Compound; Symmetry; Case; Functional; Remark; Result; measured
TiNbC; P3m1; (10-11) surface; DFT-r2SCAN; -; surface energy 2.13 J/m²; -
BaNi2Cu; #166; -; DFT-r2SCAN; -; "unscreened plasma energy of free electrons 4.36 eV; least unscreened plasma energy over polarisations 2.03 eV; lowest plasmon 16.75 eV; plasmonic quality −ε1/ε2 at 633 nm 0.25; sunlight absorbed by an opaque piece 44 %; daylight through a 10 nm film 36 %"; -
BaAl4O7; #31; K_Ba, growth conditions giving the lowest defect formation energy; r2SCAN with HSE06 band edges; further charges may be stable; formation energy with Fermi level in mid gap 0.25 eV; -
Pb4Se3Te; #44; (1 0 0) surface, film 15.5 angstroms in thickness; rMS-RPBEl; -; surface electron affinity 3.72 eV; -
Nb3SBrCl6; #156; -; r2SCAN+rVV10 shifted to the HSE06 gap; -; "theoretical onset above band gap 0.00 eV; onset of direct absorption at 10 per μm 1.90 eV; direct absorption at 589 nm 11 per μm; efficiency of an ideal solar cell 0.5 μm thick by direct absorption 28.3 %"; -
Ca3Ag2In7; R-3m; -; DFT-r2SCAN; -; "absorption of a small sphere in water (400 to 700 nm) 16 μm²/μm³; absorption of a small sphere in water (700 to 1350 nm) 4.1 μm²/μm³"; -
C4H6N2O4; #2; -; r2SCAN+rVV10 shifted to the HSE06 gap; -; "onset of direct absorption at 1 per μm 4.92 eV; theoretical onset above band gap 0.25 eV; onset of direct absorption at 10 per μm 5.43 eV; direct absorption at 589 nm 0.00 per μm; efficiency of an ideal solar cell 0.5 μm thick by direct absorption 0.0 %"; -
ZnPtF6; #148; -; DFT-r2SCAN; -; "energy above hull 0.0 meV/atom; cohesive energy 3.51 eV/atom; density 6.32 g/cm³; formation energy with spin-orbit coupling -1.976 eV/atom"; density 6.31 g/cm³ (LiSbF6 type, powder)
HgScNpO6; #149; -; r2SCAN shifted to the HSE06 gap; -; "refractive index at long wavelengths 2.27; electronic permittivity 5.15; refractive index at 589 nm 2.38; birefringence at long wavelengths 0.182; birefringence at 589 nm 0.209; Abbe number 13"; -
trogtalite (cobalt diselenide); -; -; DFT-HSE06; -; theoretical band gap 0.00 eV; band gap 0 eV (a metal, no gap)
C14 TiCr2; -; -; DFT-r2SCAN; metallic, and in good metals electrons carry most of the heat; "bulk over shear modulus 2.86; longitudinal sound speed 6.99 km/s; transverse sound speed 3.42 km/s; mean sound speed 3.84 km/s; Debye temperature 483 K; minimum lattice thermal conductivity 1.4 W/(m K)"; -
Ag3MnF6; #14; -; r2SCAN+U; -; "effective density of valence states at 300 K 4.3e+19 per cm³; distance to the next valence band of its spin 0.09 eV; distance to the valence top of the other spin 0.51 eV"; -
V4Mo4Cr; #139; -; DFT-r2SCAN; -; "width of hyperbolic range 0.00 eV; mean interband ε2 from 800 to 2500 nm 45"; -
HfSTe; P21/m; -; DFT-HSE06; -; theoretical smallest direct gap 0.711 eV; -
GeRuTe; #14; at a temperature of 600 K; DFT-r2SCAN; -; "lattice thermal conductivity (a) 5.6 W/(m K); lattice thermal conductivity (b) 7.7 W/(m K); lattice thermal conductivity (c) 6.4 W/(m K)"; -
Nb2RhPt; P4/mmm; -; DFT-r2SCAN; -; "interband ε2 (3 eV) 18; interband ε2 (5 eV) 13"; -